Calculated properties

Cu6Ga6Sn [Immm] / r²SCAN / unscreened plasma energy of free electrons 6.80 eV / least unscreened plasma energy over polarisations 6.64 eV / lowest plasmon 14.71 eV / plasmonic quality −ε1/ε2 at 633 nm 0.79 / sunlight absorbed by an opaque piece 21 % / daylight through a 10 nm film 12 %
SnSe2 (tin diselenide) [C2/c] / r²SCAN / volume 33.0 Å³/atom; vs experiment: SnSe2 (P-3m1): volume = 25.73 Å³/atom (diffraction)
Zr5Fe4Co intermetallic [P4/mmm], (110) facet, 8.9-Å-thick slab / HSE06 (remark: doubtful) / work function 4.07 eV
La3Mg7Cu4 [C2/m] / r²SCAN / permittivity at 633 nm (ε1) -11 / permittivity at 633 nm (ε2) 15
glassy 65.5SiO2-21.5SrO-10.2B2O3-2.8Al2O3 (mol%) / r²SCAN (remark: a learned potential made the glass) / static dielectric constant 5.867
PuH2I3 [P-1] / r2SCAN+rVV10 / calculated least direct gap 0.82 eV / calculated band gap with spin-orbit coupling 0.71 eV
TiNi3Zn2 [P4/mmm] / r²SCAN / mean Bader basin volume (Ti) 10.0 Å³ / mean Bader basin volume (Ni) 13.3 Å³ / mean Bader basin volume (Zn) 11.3 Å³
MgS(100) (Fm-3m)/BN(0001) (P63/mmc) interface / r2SCAN+rVV10 with HSE06 band edges / valence offset (film less substrate) 0.89 eV / conduction offset (film less substrate) -0.80 eV